Benchmark for marcasite-type RuSb2 (Pnnm)

Debye temperature: calculated: BLYP 326 K; hybrid DFT (HSE06) 386 K; PBE0 389 K; optB86b-vdW 353 K; DFT (LDA) 367.4 K; MS2 368 K; r²SCAN+D4 373 K; rev-vdW-DF2 347.3 K; DFT-PBE 352.1 K; BEEF-vdW 339 K; DFT (r2SCAN) 373.8 K; DFT-PBEsol 362.4 K; B3LYP 365 K; vdW-DF-cx 358 K | lab: 359 K (single crystal, calorimetric, specific heat)
Band gap: calculated: DFT (r2SCAN) 0.15 eV; DFT (LDA) 0.00 eV; BEEF-vdW 0.07 eV; mBJ 0.18 eV; hybrid DFT (HSE06) 0.49 eV; rVV10 0.09 eV; DFT-PBEsol 0.00 eV; optB86b-vdW 0.00 eV; PBEsol-1/2, on the r²SCAN structure 0.25 eV; optB88-vdW 0.06 eV; DFT-PBE 0.00 eV; GLLB-SC, on the r²SCAN structure 0.00 eV; HISS, on the r²SCAN structure 0.76 eV; PBE0 1.12 eV | lab: 0.3 eV (powder, 300 K, thermal activation of conductivity); 0.29 eV (marcasite, single crystal, electrical resistivity)
Density: calculated: DFT (r2SCAN) 8.87 g/cm³; r²SCAN+rVV10 8.97 g/cm³; optB86b-vdW 8.87 g/cm³; r²SCANh 8.98 g/cm³; DFT-PBE 8.728 g/cm³; DFT-PBEsol 9.083 g/cm³ | lab: 9.18 g/cm³ (loellingite, 298 K); 9.063 g/cm³ (loellingite, 298 K)
Volume: calculated: DFT (r2SCAN) 21.5 Å³/atom; B3LYP 22.26 Å³/atom; hybrid DFT (HSE06) 21.01 Å³/atom; DFT-PBE 21.85 Å³/atom; BEEF-vdW 22.25 Å³/atom; r²SCAN+D4 21.28 Å³/atom; r²SCAN+rVV10 21.27 Å³/atom; DFT-PBEsol 21 Å³/atom; RPBE 22.19 Å³/atom; vdW-DF2 24.34 Å³/atom; PBE0 21 Å³/atom; DFT (LDA) 20.62 Å³/atom; optB86b-vdW 21.51 Å³/atom; optB88-vdW 22.01 Å³/atom | lab: 21.05 Å³/atom (diffraction)
Formation energy: calculated: PBE0 -0.473 eV/atom; r²SCANh -0.371 eV/atom; r²SCAN+rVV10, corrected for spin-orbit coupling -0.294 eV/atom; DFT (LDA) -0.257 eV/atom; the RPA on formation and cohesion (on PBEsol's orbitals) -0.32 eV/atom; vdW-DF2 -0.053 eV/atom; HSE06+D3 -0.505 eV/atom; HSEsol -0.453 eV/atom; DFT-PBEsol -0.257 eV/atom; r²SCAN, corrected for spin-orbit coupling -0.283 eV/atom; hybrid DFT (HSE06) -0.439 eV/atom; PET-OMat-S (machine-learned potential) -0.216 eV/atom; r²SCAN+D3 -0.31 eV/atom; DFT-PBE -0.225 eV/atom | lab: -50.39 kJ/mol, or -0.1741 eV/atom (formation enthalpy, powder, high-temperature direct synthesis calorimetry); -50.4 kJ/mol, or -0.174 eV per atom (formation enthalpy, by direct synthesis calorimetry)
Direct gap: calculated: DD-r²SCANH, on the r²SCAN structure 0.77 eV; mBJ 0.57 eV; DFT (r2SCAN) 0.61 eV; r²SCAN+D4 0.60 eV; OFR2 0.53 eV; HLE17, on the r²SCAN structure 0.40 eV; PBE0 1.56 eV; rVV10 0.48 eV; r²SCAN+D3 0.61 eV; r²SCAN-L 0.54 eV; r²SCAN0 1.69 eV; HSE06 with spin-orbit coupling, on the r²SCAN structure 0.91 eV; vdW-DF2 0.46 eV; hybrid DFT (HSE06) 0.90 eV | lab: 0.79 eV (smallest direct gap, orthorhombic marcasite-type, single crystal, along c, infrared reflectivity)